DFT results

w-BN in P63mc, at 9 GPa by PBEsol → lowest zone-center optical phonon frequency (negative if imaginary) 469.7 cm^-1, mean phonon thermal conductivity κph at a temperature of 300 K 821.6 W m-1 K-1, lattice thermal conductivity perpendicular to the c axis at 300 K 839.2 W m-1 K-1, lattice thermal conductivity in the c direction at 300 K 786.6 W m-1 K-1, κl,avg (300 K, no isotope scattering) 1503 W m-1 K-1 [lab value: BN (P63/mmc) at ambient pressure: thermal conductivity 4.8 W/(m K) (along c, 295 K, time-domain thermoreflectance); BN (phase not stated) at ambient pressure: thermal conductivity 390 W/(m K) (in the basal plane, 300 K, pyrolytic, parallel to layers, 95.6% dense); BN (zinc blende, F-43m) at ambient pressure: thermal conductivity 7.4 W/(cm K) (300 K, highest experimentally achieved)]
chalcopyrite CuBS₂ by HSE06 → computed bandgap energy 2.74 eV [lab value: optical gap 3.61 eV (at an unstated temperature, by diffuse reflectance, on a powder)]